Task: estimate the M06-SX result for CdI2-type nickel(IV) oxide (+0.8% uniaxial strain along [1-100]).
Answer: calculated smallest direct gap 3.283 eV

Task: estimate the SCAN result for LiLuS2 (space group R-3m, No. 166) (-3% biaxial strain in the (0001) plane).
Answer: calculated smallest direct gap 3.331 eV

Task: estimate the LC-ωPBE result for WS2 (space group P-6m2) (+0.75% biaxial strain in the (0001) plane).
Answer: calculated smallest direct gap 6.168 eV
As measured, WS2 (P63/mmc) has a smallest direct gap of 1.97 eV (roughly, as the A exciton's energy, at an unstated temperature, by spectroscopic ellipsometry, on exfoliated multilayer flakes).

Q: What does GGA-PBEsol give for NaAg3HfS4 (space group P-43m, No. 215) (+3.38% shear strain between [001] and [110])?
A: The calculated smallest direct gap is 1.704 eV.